Simulation summary

* YNi2Ge in Pnma, orthorhombic: r²SCAN E above hull 39 meV atom⁻¹, cohesion energy 4.94 eV atom⁻¹, density of states at the Fermi energy 0.44 per eV per atom, γ_band 4.12 mJ/(mol K²), crystallographic density Dx 7.37 g/cm3
* Na3SbO3 in I-43m, cubic: r²SCAN vibrational entropy at 50 K 11.9 J/(mol K), vibrational entropy at 100 K 46.2 J/(mol K), vibrational entropy at 200 K 117.6 J/(mol K), vibrational entropy at 298 K 172.9 J/(mol K), vibrational entropy at 600 K 283.5 J/(mol K), vibrational entropy at 1000 K 370.3 J/(mol K)
* amorphous Zr0.67Y0.26Si0.07O1.014N0.571: r2SCAN+rVV10 (remark: a learned potential made the glass) vibrational entropy at 300 K 2.32 k_B per atom, zero-point energy (ZPE) 68.5 meV atom⁻¹
* Hf4TiC2N3 in Immm, orthorhombic: PBEsol+DMFT Sommerfeld constant 9.04 mJ/(mol K²)
* Sr2Ga2Al3 in C2/m, monoclinic: r²SCAN E above hull 89 meV atom⁻¹, cohesion energy 3.19 eV atom⁻¹, density of states at the Fermi energy 0.40 per eV per atom, γ_band 6.65 mJ/(mol K²), crystallographic density Dx 3.72 g/cm3
* CaCrO4 in I41/amd, tetragonal: r²SCAN orientation-averaged linear thermal expansion coefficient αL(300 K) 7.218 ppm/K, α⊥c(300 K) 4.113 ppm/K, c-axis coefficient of thermal expansion (CTE) at 300 K 13.43 ppm/K, macroscopic Grüneisen parameter at 300 K 0.780, Cp at 300 K 109.86 J/(mol K), entropy at 298.15 K 119.04 J/(mol K); vs measured: linear thermal expansion coefficient 20.6 10⁻⁶/K (powder, along c, 298 to 848 K, variable-temperature X-ray diffraction), standard entropy 134 J/(mol K) (tetragonal)
* Sc3TiCo4 in Im-3m: r2SCAN, harmonic upper edge divided by lower edge of the lowest-frequency gap in the r2SCAN phonon spectrum (set to 1 without a gap) 1, E_ZPE (r2SCAN) 36.7 meV atom⁻¹, vib. entropy (298 K, r2SCAN) 227.2 J/(mol K)
* LaPdCuGa2 in I-4m2: r²SCAN E above hull 46 meV atom⁻¹, cohesion energy 4.16 eV atom⁻¹, density of states at the Fermi energy 0.85 per eV per atom, γ_band 10.05 mJ/(mol K²), crystallographic density Dx 7.78 g/cm3
* Mg6ZrBi in Amm2, orthorhombic: r²SCAN E above hull 114 meV atom⁻¹, cohesion energy 2.33 eV atom⁻¹, density of states at the Fermi energy 0.34 per eV per atom, γ_band 6.48 mJ/(mol K²), crystallographic density Dx 4.03 g/cm3, ΔEf with SOC -0.041 eV atom⁻¹
* Sr7LaFe8O24 in Pm-3m: r2SCAN+U E above hull 0.0 meV atom⁻¹, density of states at the Fermi energy 0.09 per eV per atom, γ_band 8.0 mJ/(mol K²), crystallographic density Dx 5.71 g/cm3
* MgCu2SiS2Se2 in Fmm2, orthorhombic: PET-OMAD-S (machine-learned potential) lowest zone-center optical phonon frequency (negative if imaginary) 58.31 1/cm, orientation-averaged linear thermal expansion coefficient αL(300 K) 7.244 ppm/K, macroscopic Grüneisen parameter at 300 K 0.830, Cp at 300 K 180.40 J/(mol K), entropy at 298.15 K 250.40 J/(mol K)
* Zr2Fe2Al in Immm, orthorhombic: r²SCAN E above hull 148 meV atom⁻¹, cohesion energy 5.05 eV atom⁻¹, density of states at the Fermi energy 0.63 per eV per atom, γ_band 7.40 mJ/(mol K²), crystallographic density Dx 6.34 g/cm3
* Co6CuAu in P2/m, monoclinic: PBEsol+DMFT Sommerfeld constant 206.00 mJ/(mol K²)
* Cr3B4 in Immm, orthorhombic: r2SCAN+DMFT at 600 K with a fixed double counting magnetic-ion character at the poorer band edge in DMFT, set to 0 if gapless or if a wide band determines the gap 0.00 %, electronic heat capacity coefficient by DMFT 18.9 mJ/(mol K²)
* AuPd in P-6m2, hexagonal: PBEsol+DMFT Sommerfeld constant 2.096 mJ/(mol K²)
* IrRu in Pmma, orthorhombic: PET-OMAD-S (machine-learned potential) orientation-averaged linear thermal expansion coefficient αL(300 K) 6.025 ppm/K, macroscopic Grüneisen parameter at 300 K 2.209, Cp at 300 K 47.30 J/(mol K), entropy at 298.15 K 60.58 J/(mol K)
* La6GeAs2Te3 in C2/m, monoclinic: r2SCAN+rVV10 E above hull 1 meV atom⁻¹, cohesion energy 5.37 eV atom⁻¹, density of states at the Fermi energy 0.38 per eV per atom, γ_band 10.9 mJ/(mol K²), crystallographic density Dx 6.26 g/cm3, ΔEf with SOC -1.778 eV atom⁻¹
* BaSrAg2Se2F2 in P4mm, tetragonal: r²SCAN isochoric heat capacity CV at T = 50 K 85.6 J/(mol K), isochoric heat capacity CV at T = 100 K 144.8 J/(mol K), isochoric heat capacity CV at T = 200 K 181.6 J/(mol K), isochoric heat capacity CV at T = 298 K 191.2 J/(mol K), isochoric heat capacity CV at T = 600 K 197.6 J/(mol K), isochoric heat capacity CV at T = 1000 K 198.4 J/(mol K)
* Ni3Si in Pm-3m: PBEsol+DMFT Sommerfeld constant 7.152 mJ/(mol K²)
* La3Pd2Ga2 in Pbcm, orthorhombic: r²SCAN E above hull 19 meV atom⁻¹, cohesion energy 4.48 eV atom⁻¹, density of states at the Fermi energy 0.58 per eV per atom, γ_band 9.66 mJ/(mol K²), crystallographic density Dx 7.56 g/cm3
* RuPtGa2 in P4/mmm: r²SCAN E above hull 29 meV atom⁻¹, cohesion energy 4.93 eV atom⁻¹, density of states at the Fermi energy 0.25 per eV per atom, γ_band 2.36 mJ/(mol K²), crystallographic density Dx 12.91 g/cm3, ΔEf with SOC -0.503 eV atom⁻¹
* cubic pyrochlore Y2Ge2O7: r2SCAN, harmonic upper edge divided by lower edge of the lowest-frequency gap in the r2SCAN phonon spectrum (set to 1 without a gap) 1, E_ZPE (r2SCAN) 72.1 meV atom⁻¹, vib. entropy (298 K, r2SCAN) 184 J/(mol K)
* LaRh3Sb2 in C2/m: r2SCAN, harmonic, at constant volume r²SCAN-calculated harmonic lattice heat capacity Cv at 298 K 143.4 J/(mol K)
* Ru6Ga5Ge in Cmmm, orthorhombic: r²SCAN E above hull 0.0 meV atom⁻¹, cohesion energy 4.98 eV atom⁻¹, density of states at the Fermi energy 0.79 per eV per atom, γ_band 22.3 mJ/(mol K²), crystallographic density Dx 10.55 g/cm3
* ScSi2NbO8 in I-4m2: r²SCAN lowest zone-center optical phonon frequency (negative if imaginary) 137.7 1/cm, orientation-averaged linear thermal expansion coefficient αL(300 K) 3.152 ppm/K, macroscopic Grüneisen parameter at 300 K 0.825, Cp at 300 K 197.0 J/(mol K), entropy at 298.15 K 160.1 J/(mol K)
* HgHfTiAg in Cmm2, orthorhombic: PBEsol+DMFT Sommerfeld constant 4.300 mJ/(mol K²)
* Nb2Pd in C2/m: PBEsol+DMFT Sommerfeld constant 5.280 mJ/(mol K²)
* Ta4N5 in I4/m: r²SCAN vibrational entropy at 50 K 15.3 J/(mol K), vibrational entropy at 100 K 54.0 J/(mol K), vibrational entropy at 200 K 125.1 J/(mol K), vibrational entropy at 298 K 184.5 J/(mol K), vibrational entropy at 600 K 316.8 J/(mol K), vibrational entropy at 1000 K 425.7 J/(mol K)
* Ba4Ta2O9 in P63/m: r²SCAN vibrational entropy at 50 K 57 J/(mol K), vibrational entropy at 100 K 150 J/(mol K), vibrational entropy at 200 K 303 J/(mol K), vibrational entropy at 298 K 418 J/(mol K), vibrational entropy at 600 K 652 J/(mol K), vibrational entropy at 1000 K 837 J/(mol K)
* CrVMoO7 in P-1, triclinic: r2SCAN+U isochoric heat capacity CV at T = 50 K 30 J/(mol K), isochoric heat capacity CV at T = 100 K 76 J/(mol K), isochoric heat capacity CV at T = 200 K 143 J/(mol K), isochoric heat capacity CV at T = 298 K 178 J/(mol K), isochoric heat capacity CV at T = 600 K 224 J/(mol K), isochoric heat capacity CV at T = 1000 K 239 J/(mol K)
* Co2HfO6 in P-31m, trigonal, double counting: following, bands: pbesol, kelvin: 600: PBEsol+DMFT at 600 K magnetic-ion character at the poorer band edge in DMFT, set to 0 if gapless or if a wide band determines the gap 0.00 %, electronic heat capacity coefficient by DMFT 85.5 mJ/(mol K²)
* Zr4InC2Sb in P-6m2, hexagonal: r²SCAN E above hull 28 meV atom⁻¹, cohesion energy 6.23 eV atom⁻¹, density of states at the Fermi energy 0.34 per eV per atom, γ_band 6.48 mJ/(mol K²), crystallographic density Dx 7.13 g/cm3, ΔEf with SOC -0.864 eV atom⁻¹